Computed values

Formula & Space group & Functional & Remark & ΔHf [eV/atom] & experiment \\
\hline
CoP2W & P6_3/mmc & PBEsol & - & -0.63 & - \\
Cd2Cs3F9Rb & P-3m1 & r²SCAN & - & -2.60 & - \\
Ti2SnO5 & I4mm & r2SCAN+rVV10 & - & -2.68 & - \\
HgY & Pm-3m & r²SCAN & - & -0.59 & - \\
Al3NZr5 & P6_3/mcm & r²SCAN & - & -0.80 & - \\
GaAl2B2P5 & Imm2 & BEEF-vdW & doubtful: it includes the strain energy of another functional's geometry & -0.30 & - \\
RuGa2 & Fddd & optB86b-vdW & - & -0.38 & formation enthalpy -123 kJ/mol (by direct synthesis calorimetry) \\
Cs2F6Si & Fm-3m & r²SCAN & - & -3.43 & formation enthalpy -2801 kJ/mol (298 K) \\
Rh3Sb4Ta3 & I-43d & r²SCAN & - & -0.21 & - \\
MgAlPSe & R3m & RPA@r2SCAN & - & -1.08 & - \\
BaGe4In2Ir4 & I-42m & r²SCAN & - & -0.53 & - \\
P6Pd6Sr5 & Pmma & r²SCAN & - & -1.07 & - \\
MoN4Sc4 & P4mm & r²SCAN & - & -1.89 & - \\
Na2Se4TiU & P2/m & r²SCAN & - & -1.49 & - \\
Au2In2Y3 & Cmmm & r²SCAN & - & -0.78 & - \\
Mg2Ta2Mo3N8 & Cmcm & r²SCAN & - & -1.09 & - \\
V7Zn & I4/mmm & HSE06 & - & 0.02 & - \\
HO8P2RbZn2 & P-1 & r²SCAN & - & -2.14 & - \\
half-Heusler BiLaPd & - & r2SCAN+rVV10 & - & -1.09 & - \\
CuGe2MnSr & I-4m2 & MACE-MPA-0 (machine-learned potential) & - & -0.34 & - \\
CaO8Sc7 & Fm-3m & r²SCAN & - & -3.11 & - \\
Y3GaSn2 & Pnma & r²SCAN & - & -0.77 & - \\
Ca2Rh & Pnma & optB88-vdW & - & -0.48 & - \\
ordered NiGe0.25Si0.75 & P2_1/m & r²SCAN & - & -0.41 & - \\